Q: What does DFT-r2SCAN give for monoclinic MoY₂O₆?
A: The volume per atom is 13 Å^3/atom.
Measurements on it find a volume of 12.70 Å³/atom (diffraction).

Q: What does r2SCAN+rVV10 give for Ta(110) on CoSi(001) (FeSi structure) (remark: this method failed its lab check)?
A: The work of interfacial separation per unit area is 4.60 J m-2, the work of adhesion (capped at twice the metal surface energy) is 4.60 J m-2 and the wetting angle is 53 degrees.

Q: What does DFT-r2SCAN give for Al₃Ga₂Lu₃O₁₂ garnet?
A: The volumetric mass density is 7.13 g/cm^3, the formation energy ΔEcp relative to the most competing phases is 14 meV/atom and the atomization energy per atom is 6.39 eV atom⁻¹.

Q: What does r2SCAN+rVV10 give for amorphous Si₅₈C₁₉O₇H₁₆ (mass density 2.481 g cm⁻³) (remark: a learned potential made the glass)?
A: The k_min(300 K) in the Cahill-Pohl model is 1.3 W m⁻¹ K⁻¹, the Cahill–Pohl κ_min in the high-temperature limit is 1.8 W m⁻¹ K⁻¹, the longitudinal wave velocity is 8.26 km/s and the shear-wave velocity VS is 4.80 km/s.

Task: estimate the DFT-r2SCAN result for Nb₂Hf₂CN₃ (space group P3̄m1).
Answer: volumetric mass density 10.94 g/cm^3, average nearest-neighbor distance 2.218 angstrom, unit-cell parameter a 3.081 angstrom, c lattice constant 11.02 angstrom and mean distance between the niobium site and the 6 closest atoms 2.228 angstrom

Q: What does DFT-r2SCAN give for KTh₂P₃O₁₂ (space group C2/c)?
A: The bulk elastic modulus is 93 GPa.

Q: What does r2SCAN with HSE06 band edges give for AlPb on amorphous Al2O3 (remark: a learned potential made the glass; doubtful)?
A: The φBp is 4.626 eV.

Q: What does r2SCAN+rVV10 give for VOF₃ (space group Pna2₁)?
A: The volume per atom is 12 Å^3/atom.
In the lab, VOF3 (P21/c) shows a volume of 13.02 Å³/atom (183 K, diffraction).

Task: estimate the r2SCAN+rVV10 shifted to the HSE06 gap result for C₈H₈Cl₂CoN₄S₂ (space group C2/c).
Answer: energy at which direct absorption first reaches 1 per micrometre 3.41 eV, calculated E_onset − Eg 0.24 eV, energy at which direct absorption first reaches 10 per micrometre 4.14 eV, α_direct at λ = 589 nm 0.00 per μm and ideal solar cell efficiency for a 0.5 μm thick absorber with direct absorption only 1.7 %

Task: estimate the DFT-r2SCAN result for MnCuS₄ (space group P2₁/c).
Answer: formation energy -0.5 eV atom⁻¹

Q: What does r2SCAN+rVV10 give for CdHg₂Te₂S (space group Cmc2₁)?
A: The stiffness matrix element C44 is 11.4 GPa, the stiffness matrix element C55 is 10.8 GPa and the stiffness matrix element C66 is 12.7 GPa.

Task: estimate the DFT-r2SCAN result for the AsPO₅ (0 1 0) surface (space group P2₁2₁2₁).
Answer: surface IP 9.5 eV